{"formula": "Pb2IF3", "sg": "P-3m1", "xc": "PBE", "V/N [Å³ per atom]": 21.5}
{"formula": "B1 Ga1 P2", "sg": "P3m1, #156", "case": "3 GPa", "xc": "LDA", "V/N [Å³ per atom]": 14.9}
{"formula": "Ga3 P2 Sb1", "sg": "I-4m2, #119", "xc": "PBE", "V/N [Å³ per atom]": 24.1}
{"formula": "H6 Hg1 Ir1 Na1", "sg": "F-43m, #216", "xc": "r²SCAN", "V/N [Å³ per atom]": 9.5}
{"formula": "rock-salt BaS", "sg": "Fm-3m", "measured": "volume 32.58 Å³/atom (diffraction)", "xc": "PET-OMat-S (machine-learned potential)", "V/N [Å³ per atom]": 33.7}
{"formula": "SnS", "sg": "P42/mmc", "measured": "SnS (Pnma): volume 24.54 Å³/atom (diffraction)", "xc": "LDA", "V/N [Å³ per atom]": 24.9}
{"formula": "Ba2 Hf1 O6 Zr1", "sg": "P4/mmm, #123", "xc": "r²SCAN", "V/N [Å³ per atom]": 14.7}
{"formula": "As2 Te3", "sg": "R3c, #161", "measured": "As2 Te3 (C2/m): volume 28.25 Å³/atom (diffraction)", "xc": "rev-vdW-DF2", "V/N [Å³ per atom]": 32.9}